According to HSE06+D3(BJ), La substituting for Sc in ScSb3S6 (space group P21/m) (1 in 4) has a calculated widest band gap in the vicinity of the Fermi level of 1.471 eV and a calculated energy of the lowest unoccupied state relative to the highest occupied state of 1.471 eV.
At the evGW0@r²SCAN level, AlYGe₂O₇ (space group C2, no. 5) shows a calculated widest band gap in the vicinity of the Fermi level of 6.486 eV and a calculated energy of the lowest unoccupied state relative to the highest occupied state of 6.486 eV.
At the DFT-HSE06 level, Si substituting for Al (site 1 of 4) in Ga4Al4N7P (space group Pm) (1 in 8) shows a calculated widest band gap in the vicinity of the Fermi level of 0.396 eV and a calculated energy of the lowest unoccupied state relative to the highest occupied state of 0.000 eV.
At the DFT-HSE06 level, Pd₃Na₂O₄ (space group Immm, no. 71) shows a calculated widest band gap in the vicinity of the Fermi level of 2.025 eV and a calculated energy of the lowest unoccupied state relative to the highest occupied state of 2.025 eV.
At the DFT-PBEsol level, Vac_O⁰ in CdO (space group Pm3̄n, no. 223) (supercell of 24 atoms) shows a calculated widest band gap in the vicinity of the Fermi level of 1.161 eV and a calculated energy of the lowest unoccupied state relative to the highest occupied state of 1.161 eV. When undoped CdO (phase not stated) is measured, the band gap is 0.84 eV (low-temperature data where available).
At the DFT-HSE06 level, Bi_Pb in PbB₂ZrO₆ (space group R3̄, no. 148) (site fraction 1/7) shows a calculated widest band gap in the vicinity of the Fermi level of 3.666 eV, a total spin moment per cell of 1 μB and a maximum site-projected spin moment of 0.472 μB.
According to DFT-PBEsol, I substituting for Te (4-fold site) in CsAlTe2 (space group C2) (1 in 16) has a calculated widest band gap in the vicinity of the Fermi level of 1.122 eV and a calculated energy of the lowest unoccupied state relative to the highest occupied state of 0.606 eV.
According to DD-r²SCANH, MgCaK₂As₂ (space group P4̄m2, no. 115) has a calculated widest band gap in the vicinity of the Fermi level of 2.465 eV and a calculated energy of the lowest unoccupied state relative to the highest occupied state of 2.465 eV.
At the DFT-HSE06 level, Y substituting for Sc in a sheet of Sc2Se3 (1 in 14) shows a calculated widest band gap in the vicinity of the Fermi level of 2.398 eV and a calculated energy of the lowest unoccupied state relative to the highest occupied state of 2.398 eV.
According to DFT-HSE06, Cl_S in Zn₅SSe₃Te (space group R3m, no. 160) (site fraction 1/4) has a calculated widest band gap in the vicinity of the Fermi level of 1.216 eV and a calculated energy of the lowest unoccupied state relative to the highest occupied state of 0.000 eV.
At the DFT-HSE06 level, chalcopyrite MgSiAs2 (space group I-42d) shows a calculated widest band gap in the vicinity of the Fermi level of 1.817 eV and a calculated energy of the lowest unoccupied state relative to the highest occupied state of 1.817 eV. In experiments on it, the band gap is 1.83 eV.
At the DFT-HSE06 level, Cl_Te in Ga₂Se₂Te (space group I4₁md, no. 109) (site fraction 1/8) shows a calculated widest band gap in the vicinity of the Fermi level of 1.822 eV and a calculated energy of the lowest unoccupied state relative to the highest occupied state of 0.000 eV.
According to PBEsol+SOC, V substituting for Hf in HfSiO4 (space group I41/amd) (25% V) (remark: doubtful) has a calculated widest band gap in the vicinity of the Fermi level of 1.239 eV. Experimentally, undoped HfSiO4 (amorphous) has a band gap of 6.0 eV.
At the DFT-PBEsol level, Auᵢ⁰ in AuRbCl₄ (space group C2/c, no. 15) (supercell of 36 atoms) shows a calculated widest band gap in the vicinity of the Fermi level of 1.397 eV and a calculated energy of the lowest unoccupied state relative to the highest occupied state of 0.000 eV. Experimentally, undoped AuRbCl4 (layered ABX4 type, monoclinic, C2/c) has an optical gap of 2.37 eV (powder absorption spectroscopy).
At the DFT-HSE06 level, Sb_P in Al₅GaPAs₅ (space group Pmm2, no. 25) (site fraction 1/4) shows a calculated widest band gap in the vicinity of the Fermi level of 2.000 eV and a calculated energy of the lowest unoccupied state relative to the highest occupied state of 2.000 eV.